Calculated properties

## SnGe<sub>5</sub>Si<sub>2</sub> in No. 25
DFT (r2SCAN) results
formation energy: 0.05 eV per atom

## amorphous gallium-oxygen (40 at.% Ga and 60 at.% O), iron at the gallium position, site-averaged value, E<sub>F</sub> = E<sub>v</sub>, elemental references A2-type (bcc) Fe and α-Ga
DFT (r2SCAN) results
remark: the same calculation in HSE06 failed its lab check; a learned potential made the glass; only 2 of 6 sites gave a value
formation energy (charge -2): 8.05 eV

## BiZnF<sub>5</sub> in No. 15
DFT (r2SCAN) results
energy above hull: 61 meV/atom
cohesive energy: 3.71 eV/atom
density: 5.67 g/cm³
formation energy with spin-orbit coupling: -2.455 eV/atom

## Ca3Ru4Ga4 in I-43m
DFT (r2SCAN) results
plasma frequency: 1.75 eV
rms Fermi velocity: 2.93 ×10⁵ m/s
resistivity times mean free path: 49.4 ×10⁻¹⁶ Ω m²

## SnO in No. 31, shear strain of +3.6% between the [100] and [001] directions
rVV10 results
lowest optical phonon at the zone centre (negative if imaginary): 93.67 cm⁻¹

## CsLi<sub>4</sub>NbO<sub>5</sub> in No. 2
DFT (r2SCAN) results
electron density of states mass: 4.0 m_e
effective density of conduction states at 300 K: 2e+20 per cm³
distance to the next conduction band: 0.28 eV
hole mass: 3.8 m_e
hole density of states mass: 7.5 m_e
effective density of valence states at 300 K: 5.2e+20 per cm³

## Na<sub>2</sub>HgSiS<sub>4</sub> in No. 121
MACE-MPA-0 (machine-learned potential) results
remark: without LO-TO splitting
highest zone-center phonon: 477 cm⁻¹

## Nb3W2Mo3 in Immm, -1% biaxial strain in the (001) plane
DFT (r2SCAN) results
volume: 16.3 Å³ per atom

## scheelite-type NdAsO<sub>4</sub>, at T = 300 K
DFT (r2SCAN) results
cubic forces at classical thermal displacements percent of harmonic: 14
four phonon percent of heat carrying phonons scattering: 3
tunnelling percent of conductivity: 3

## A15 Mo3Si in Pm-3n
r²SCAN+D3(BJ)-ATM+SOC results
calculated band gap: 0.00 eV
expt.: band gap = 0 eV (a metal, no gap)

## Co<sub>22</sub>B<sub>6</sub>Sb in No. 225
r²SCAN + SOC results
orbital moments (spins along a, Sb): 0.002 μB

## Mo<sub>3</sub>S<sub>4</sub> in No. 148
DFT (r2SCAN) results
bulk modulus: 70 GPa

## KAg<sub>2</sub> in No. 74
hybrid DFT (HSE06) results
formation energy: 0.09 eV per atom

## fluorite CaF<sub>2</sub>, oxygen at the fluorine position
r²SCAN with HSE06 band edges results
emission width at 300 K (electron capture at charge 0): 0.82 eV

## Mg<sub>2</sub>ZnN<sub>2</sub> in No. 12
DFT (r2SCAN) results
strongest infrared line: 547 cm-1
strongest infrared line's intensity: 1032 km/mol
total infrared intensity: 3665 km/mol
highest polar longitudinal frequency: 731 cm-1

## CuTiO<sub>2</sub>(SeO<sub>3</sub>) in No. 2
r²SCAN+rVV10 results
volume: 12.6 Å³ per atom

## Ba3Sr2Ga2 in C2/m
DFT (r2SCAN) results
plasma frequency: 1.42 eV
rms Fermi velocity: 2.12 ×10⁵ m/s
resistivity times mean free path: 56.0 ×10⁻¹⁶ Ω m²
lowest plasma frequency: 1.27 eV
highest plasma frequency: 1.53 eV
resistivity times mean free path along best axis: 52.0 ×10⁻¹⁶ Ω m²

## C<sub>10</sub>H<sub>6</sub>I<sub>2</sub> in No. 9
r²SCAN+rVV10 shifted to the HSE06 gap results
refractive index at 589 nm (at 31° from c): 2.15
refractive index at 589 nm (along b): 2.29
refractive index at 589 nm (at 24° from a): 2.73

## YAu<sub>2</sub>In<sub>4</sub> in No. 11
DFT (r2SCAN) results
states at the Fermi level per eV per atom of its element (Y 4d): 0.59
states at the Fermi level per eV per atom of its element (Au 5d): 0.058
states at the Fermi level per eV per atom of its element (In 5s): 0.060
states at the Fermi level per eV per atom of its element (In 5p): 0.21

## Ga2Al2P3As in P3m1
hybrid DFT (HSE06) results
remark: without LO-TO splitting
highest zone-center phonon: 454 cm⁻¹

## Cr<sub>5</sub>Se<sub>6</sub> in No. 163
DFT (r2SCAN) results
states at the Fermi level per eV per atom of its element (Cr 3d): 0.50
states at the Fermi level per eV per atom of its element (Se 4p): 0.18

## HgCd<sub>2</sub>Se<sub>3</sub> in No. 9, antisite selenium on the mercury sublattice
r²SCAN+rVV10 with HSE06 band edges results
remark: further charges may be stable
zero phonon line (electron capture at charge +1): 0.59 eV
relaxation energy (electron capture at charge +1): 0.48 eV
mean phonon energy (electron capture at charge +1): 18 meV
lower bound on the Huang Rhys factor (electron capture at charge +1): 26.9
classical barrier to nonradiative capture (electron capture at charge +1): 0.01 eV

## TiTeSe4 in C2/m
DFT (r2SCAN) results
r2SCAN gap without the coupling: 0.17 eV

## SrRuIrAs<sub>2</sub> in No. 119
OFR2 results
volume: 19.8 Å³ per atom

## Ni<sub>3</sub>Au<sub>2</sub>Ga<sub>8</sub> in No. 65
DFT (r2SCAN) results
volume: 15.6 Å³ per atom

## Fr<sub>2</sub>K<sub>5</sub>O<sub>2</sub>Cl<sub>3</sub> in No. 139
r²SCAN+rVV10 results
energy above hull: 14 meV/atom
density: 3.59 g/cm³
formation energy with spin-orbit coupling: -1.731 eV/atom

## Li<sub>2</sub>O in No. 225, vanadium at the lithium position
r²SCAN with HSE06 band edges results
zero phonon line (hole capture at charge +1): 3.56 eV

## Heusler Au<sub>2</sub>MnAl, (100) surface, terminated by half a layer of MnAl over 2 Au
DFT (r2SCAN) results
outer atoms move out from slab middle (Mn): -0.42 Å
outer atoms move out from slab middle (Al): -0.28 Å

## La<sub>3</sub>Co<sub>4</sub>Sn<sub>4</sub> in No. 217
DFT (r2SCAN) results
states at Fermi level with spin-orbit coupling: 0.43 per eV per atom

## BiAlO4 in I41md
DFT (r2SCAN) results
formation energy: -1.84 eV per atom

## Ca<sub>5</sub>AsN<sub>5</sub> in No. 57
DFT (r2SCAN) results
electron effective mass: 0.43 electron masses

## NaIr<sub>2</sub> in No. 227, lattice fixed to that of NaPt<sub>2</sub>
r²SCAN+SOC results
calculated band gap: 0.00 eV